First-principles data

HSE06 + spin-orbit coupling run on ZrSeS (P3m1) finished: intrinsic charge-carrier density (n_i, 600 K) = 1.1e+15 cm⁻³, intrinsic charge-carrier density (n_i, 900 K) = 1.1e+17 cm⁻³
r2SCAN run on Sc5Mg2RhPt2 (P4/mbm) (remark: metallic, and in good metals electrons carry most of the heat) finished: bulk/shear modulus ratio = 3.46, speed of longitudinal sound waves = 4.57 km s⁻¹, shear sound velocity = 2.09 km s⁻¹, mean sound speed = 2.35 km s⁻¹, Debye characteristic temperature = 255 K, κ_ph,min = 0.65 W/m·K
r2SCAN run on CuSbF6 (P-31c), 121Sb Mössbauer spectrum finished: δ(Sb) relative to InSb = 5.99 mm/s, quadrupole coupling eQV_zz at the Sb site = 0.46 mm/s, EFG tensor eigenvalue V_zz for Sb = -1.05 ×10²¹ V/m², asymmetry parameter of the electric field gradient at Sb = 0.00
r2SCAN run on CoNi2Pt (Pmm2) finished: abs(m_spin) on Co (SOC) = 2.12 Bohr magnetons, abs(m_spin) on Ni (SOC) = 0.84 Bohr magnetons, abs(m_spin) on Pt (SOC) = 0.37 Bohr magnetons, net spin moment with SOC = 3.88 μB per formula unit
r²SCAN+rVV10 with HSE06 band edges run on C12H16CaK2N12O16 (C2/m), N vacancy, site 4g at 0 0.15 0 (remark: further charges may be stable) finished: charge-state transition level (+/0) referenced to the VBM = 3.05 eV, charge-state transition level (+/0) under the CBM = 3.15 eV, charge-state transition level (0/-) referenced to the VBM = 4.97 eV, charge-state transition level (0/-) under the CBM = 1.23 eV
r²SCAN+rVV10 run on Sc2SbTe (R-3m) (remark: metallic, and in good metals electrons carry most of the heat) finished: κ_e at 300 K (Wiedemann–Franz, r2SCAN) = 30 W/m·K, bulk/shear modulus ratio = 1.67, speed of longitudinal sound waves = 4.73 km s⁻¹, shear sound velocity = 2.73 km s⁻¹, mean sound speed = 3.03 km s⁻¹, Debye characteristic temperature = 308 K, κ_ph,min = 0.66 W/m·K
r²SCAN with HSE06 band edges run on SrCF (C2/m), interstitial H, in the growth that favours it most finished: defect formation energy at mid-gap = 0.90 eV
r²SCAN+rVV10 run on Cs3OsCl7 (P4/mbm) finished: average volume per atom = 31.5 Å^3/atom
PBEsol run on Sr2CrNbO6 (C2/m), spins alternating (110) planes finished: computed VBM–CBM gap = 1.06 eV [experimental value: Sr2CrNbO6 (Fm-3m): band gap 2.36 eV (diffuse reflectance)]
r2SCAN run on γ-Pt2Zn11 finished: Im ε_inter at ħω = 0.5 eV = 16, Im ε_inter at ħω = 0.75 eV = 23, Im ε_inter at ħω = 1 eV = 33, Im ε_inter at ħω = 1.25 eV = 34, Im ε_inter at ħω = 1.5 eV = 39, Im ε_inter at ħω = 2 eV = 39
r2SCAN run on MnHfN2 (I4_1/amd) finished: Im ε_inter at ħω = 0.5 eV = 4.6, Im ε_inter at ħω = 0.75 eV = 5.8, Im ε_inter at ħω = 1 eV = 1.6, Im ε_inter at ħω = 1.25 eV = 2.1, Im ε_inter at ħω = 1.5 eV = 2.5, Im ε_inter at ħω = 2 eV = 3.0
r2SCAN run on Nd3UO6Cl3 (P6_3/m), at 300 K finished: median group velocity of heat-carrying phonons along the direction of highest thermal conductivity = 2.0 km s⁻¹, median lifetime of phonons carrying heat along the best-conducting direction = 3.7 ps
PBEsol+SOC run on PuS (Fm-3m) finished: near-Fermi-level density of states (DOS, window half-width ≈ 0.4 eV) = 2.324 states/eV per atom, maximum atom-resolved spin moment = 4.662 Bohr magnetons, maximum on-site orbital magnetic moment (absolute value) = 2.010 Bohr magnetons
r²SCAN + spin-orbit coupling run on LaV3O9 (P2_1/m), CB electrons finished: S (600 K, doping 1e+18 cm⁻³) = -773 μV/K, S (600 K, doping 1e+19 cm⁻³) = -575 μV/K, S (600 K, doping 1e+20 cm⁻³) = -377 μV/K, S (600 K, doping 1e+21 cm⁻³) = -181 μV/K
r²SCAN+rVV10 run on Ho5NiBi2 (Pnma) finished: bulk modulus B_0 = 65 GPa
r2SCAN run on Sc6MgSb2 (P-62m) finished: shortest Sc–Mg distance = 2.90 Å, shortest Sc–Sb distance = 2.92 Å